{"formula": "C7H9ClN4O", "sg": "P-1, No. 2", "xc": "r2SCAN+rVV10", "formation energy [eV per atom]": -0.3}
{"formula": "NbO2", "sg": "P6_3/mmc, No. 194", "xc": "SCAN+rVV10", "volume [Å³ per atom]": 12, "measured": "NbO2 (I41/a): volume = 11.69 Å³/atom (diffraction)"}
{"formula": "BaMgZn2Al2", "sg": "P-3m1, No. 164", "xc": "r2SCAN", "field gradient's asymmetry (Zn)": 0.00, "quadrupole coupling size (Zn) [MHz]": 12.0, "highest NQR line (Zn) [MHz]": 3.60, "field gradient Vzz (Al) [×10²¹ V/m²]": 2.01, "field gradient's asymmetry (Al)": 0.00, "quadrupole coupling size (Al) [MHz]": 7.14}
{"formula": "BaCaZnS3", "sg": "Cmcm, No. 63", "xc": "r2SCAN", "remark": "without LO-TO splitting", "highest zone-center phonon [cm⁻¹]": 322}
{"formula": "Cd3Zn3Se5Te", "sg": "P3m1, No. 156", "case": "+1.6% (0001) biaxial strain, out-of-plane dimension fixed", "xc": "M05-2X", "calculated smallest direct gap [eV]": 3.704}
{"formula": "ZnIr2S4", "sg": "Fd-3m", "xc": "r2SCAN", "electrons per atom (filled shells, Zn 3d)": 10, "band centre from the valence band top (filled shells, Zn 3d) [eV]": -7.24, "electrons per atom (filled shells, Ir 5d)": 7.6, "band centre from the valence band top (filled shells, Ir 5d) [eV]": -2.78, "electrons per atom (filled shells, S 3p)": 4.6, "band centre from the valence band top (filled shells, S 3p) [eV]": -4.29}
{"formula": "Mg3VO4", "sg": "Cmmm, No. 65", "xc": "r2SCAN+SOC", "remark": "not the ground state", "magnetic moment [μB per atom]": 0.4}
{"formula": "VRuPd", "sg": "Cmc2_1, No. 36", "xc": "r2SCAN", "interband ε2 (0.5 eV)": 88, "interband ε2 (0.75 eV)": 63, "interband ε2 (1 eV)": 55, "interband ε2 (1.25 eV)": 54, "interband ε2 (1.5 eV)": 49, "interband ε2 (2 eV)": 38}
{"formula": "La2Nb3O8S2", "sg": "Pnnm", "xc": "r2SCAN", "electron density of states mass [m_e]": 1.9, "effective density of conduction states at 300 K [per cm³]": 6.4e+19, "distance to the next conduction band [eV]": 0.00, "hole mass [m_e]": 11, "hole density of states mass [m_e]": 11, "effective density of valence states at 300 K [per cm³]": 9e+20}
{"formula": "Ba2SrO3", "sg": "Immm, No. 71", "case": "CB electrons", "xc": "HSE06+SOC", "Seebeck coefficient at 300 K (doping 1e+18 per cm³) [μV/K]": -459, "Seebeck coefficient at 300 K (doping 1e+19 per cm³) [μV/K]": -270, "Seebeck coefficient at 300 K (doping 1e+20 per cm³) [μV/K]": -129, "Seebeck coefficient at 300 K (doping 1e+21 per cm³) [μV/K]": -34}
{"formula": "ScPd14Te", "sg": "P4/mmm, No. 123", "xc": "r2SCAN", "formation energy [eV per atom]": -0.3}
{"formula": "half-Heusler ThRhSb", "xc": "r2SCAN+rVV10", "electron effective mass [electron masses]": 0.40}